Laboratory data

Experiment gives CuS2 (pyrite, Pa-3, 12 atoms per cell) a volume of the unit cell of 194 Å³. Experiments find that Tb3Cu4Ge4 (Immm, 22 atoms per cell, diffraction) has a volume of the unit cell of 388 Å³. Experiments find that C3H9O2N9 (P21, Z = 2, 200 K, diffraction) has a volume of the unit cell of 414 Å³. Experiment gives Ga5Ir3 (P-4n2, 32 atoms per cell, diffraction) a volume of the unit cell of 482 Å³.